Compound & Symmetry & System & Functional & Result & measured \\
\hline
B2 ruthenium aluminide & - & - & DFT-PBEsol & unit cell dimension a 2.976 Å; density ρ 8.070 g/cc; mean distance to the closest neighbouring atom 2.577 Å & a = 2.992 Å (diffraction), density = 7.95 g/cm³ (B2) \\
Ca3GeN & Pm-3m & - & DFT-PBEsol & unit cell dimension a 4.755 Å; density ρ 3.194 g/cc; mean distance to the closest neighbouring atom 2.575 Å & a = 4.757 Å (diffraction) \\
rutile magnesium fluoride & P4$_2$/mnm, #136 & at 4 gigapascals & DFT-PBEsol & unit cell dimension a 4.573 Å; c lattice constant 3.031 Å; density ρ 3.264 g/cc; mean distance to the closest neighbouring atom 1.958 Å; minimum first-shell distance around Mg 1.958 Å; d$_{max}$ from Mg to its first coordination shell 1.981 Å & MgF2 (rutile, P42/mnm) at ambient pressure: a = 4.621, c = 3.052 Å; MgF2 (sellaite, rutile type, P42/mnm) at ambient pressure: density = 3.177 g/cm³ (291 K, X-ray diffraction) \\
B2 ReTi & - & - & DFT-PBEsol & unit cell dimension a 3.082 Å; density ρ 13.27 g/cc; mean distance to the closest neighbouring atom 2.669 Å; average distance between Re and its 8 nearest neighbours 2.669 Å & a = 3.118 Å (diffraction) \\
gallium(III) nitride & Cmc2$_1$, #36 & with -1.5% equibiaxial strain applied parallel to (11$\bar{2}$0) & DFT-PBEsol & unit cell dimension a 3.216 Å; cell length b 5.430 Å; c lattice constant 5.108 Å & - \\
CdKSb & P4/nmm, #129 & sulfur on the antimony site (SSb), 1/8 substitution & DFT-r2SCAN & unit cell dimension a 4.881 Å; c lattice constant 8.062 Å; mean dopant–neighbour distance over the 4 closest atoms 2.892 Å; volumetric strain based on volume per atom -0.452 % & - \\
Sn$_2$GeSi$_2$ & Imm2, #44 & - & DFT-r2SCAN & unit cell dimension a 4.152 Å; cell length b 4.206 Å; c lattice constant 29.91 Å; density ρ 4.657 g/cc; mean distance to the closest neighbouring atom 2.510 Å & - \\
rutile-type palladium(II) fluoride & - & - & DFT-PBEsol & unit cell dimension a 4.842 Å; c lattice constant 3.460 Å; density ρ 5.912 g/cc; mean distance to the closest neighbouring atom 2.097 Å; minimum interatomic distance 2.097 Å & a = 4.956, c = 3.389 Å (rutile, X-ray powder diffraction), density = 5.76 g/cm³ (tetragonal, 298 K) \\
Ti$_4$CN$_3$ & P4/mmm, #123 & - & DFT-PBEsol & unit cell dimension a 2.987 Å; c lattice constant 8.458 Å; density ρ 5.402 g/cc; mean distance to the closest neighbouring atom 2.103 Å & - \\
SnSi$_3$ & P3m1, #156 & -0.8% equibiaxial strain in (0001) & DFT-r2SCAN & unit cell dimension a 3.993 Å; c lattice constant 6.706 Å; density ρ 3.640 g/cc; mean distance to the closest neighbouring atom 2.414 Å; minimum first-shell distance around Sn 2.517 Å; d$_{max}$ from Sn to its first coordination shell 2.603 Å & - \\
NaCoTi3O8 & Cm & - & PBE+U & unit cell dimension a 12.41 Å; cell length b 3.842 Å; c lattice constant 6.504 Å; lattice parameter β (conventional cell) 107.7 degrees & - \\
AlInScN$_3$ & P3m1, #156 & carbon on the nitrogen site (CN) (site 5 of 6), 1/24 substitution & DFT-PBE & unit cell dimension a 3.144 Å; c lattice constant 15.51 Å; mean dopant–neighbour distance over the 6 closest atoms 2.264 Å; volumetric strain based on volume per atom 0.486 % & - \\